DFT results

TaMoN2 in P321; HSEsol+SOC; density of states within about 0.4 eV of the Fermi level 0.351 states/eV per atom
orthorhombic MnCoGe, [100], [001] shear strain component = +3.38%; SOGGA; density of states within about 0.4 eV of the Fermi level 0.633 states/eV per atom; spin polarisation near the Fermi level -30.12 %; largest spin moment on one atom 3.043 μB; vs observed: unstrained MnCoGe (Pnma): ordered moment = 3.54 μB (for Mn, 1.2 K, neutron powder diffraction)
monoclinic V3Mo3B4 in C2, #5; LDA; density of states within about 0.4 eV of the Fermi level 0.462 states/eV per atom
tetragonal LiCu3 in I4/mmm, #139; r2SCAN+SOC; density of states within about 0.4 eV of the Fermi level 0.276 states/eV per atom
cubic ScHfRuNi in F-43m, #216; HSEsol; density of states within about 0.4 eV of the Fermi level 0.498 states/eV per atom
tetragonal Mn2CoPd9 in P4/mmm, #123; PBEsol; density of states within about 0.4 eV of the Fermi level 1.052 states/eV per atom; spin polarisation near the Fermi level -18.66 %; largest spin moment on one atom 3.819 μB
rhombohedral ordered Ta0.5Nb0.5 in R-3m, #166; HSE06; density of states within about 0.4 eV of the Fermi level 0.684 states/eV per atom
orthorhombic BaPdAgBiSb in Pma2, #28, at 4.5 gigapascals; PBEsol; density of states within about 0.4 eV of the Fermi level 0.368 states/eV per atom
monoclinic PtAuAg10 in Cm, #8, +1.6% strain applied along the [010] axis; TM; density of states within about 0.4 eV of the Fermi level 0.299 states/eV per atom
rhombohedral FeNi2GeO6 in R3, #146, Sb_Ge defect, 1/4 substitution; PBEsol (remark: doubtful); density of states within about 0.4 eV of the Fermi level 0.410 states/eV per atom; spin polarisation near the Fermi level -33.68 %; net spin moment of the cell 22.98 μB; largest spin moment on one atom 3.696 μB
monoclinic Hf2Zr2TiCrN6 in C2, #5; r²SCAN (remark: not the ground state); density of states within about 0.4 eV of the Fermi level 0.326 states/eV per atom; spin polarisation near the Fermi level 9.12 %; highest zone-centre vibration of the computed cell 597.4 cm⁻¹; largest spin moment on one atom 2.385 μB; energy of mixing from HfZrTiN3 and HfZrCrN3 in the Imm2 structure 16.28 meV/atom
cubic MoMnFeGa in F-43m, #216; WC; density of states within about 0.4 eV of the Fermi level 0.612 states/eV per atom
Sm2CrMoO8 in I-4m2; PBEsol; density of states within about 0.4 eV of the Fermi level 1.371 states/eV per atom; spin polarisation near the Fermi level 97.84 %; largest spin moment on one atom 5.283 μB
tetragonal SrCuAlN in P4/nmm, #129; HSE06 (remark: doubtful); density of states within about 0.4 eV of the Fermi level 0.232 states/eV per atom
TaNb3C2N2 in P-6m2, neutral Ta vacancy, 32-atom cell; LDA; density of states within about 0.4 eV of the Fermi level 0.339 states/eV per atom
tetragonal Sr8Pd5Au in I-4, #82, Ag_Pd defect (site 1 of 2), doped with 20% silver; r²SCAN; density of states within about 0.4 eV of the Fermi level 0.481 states/eV per atom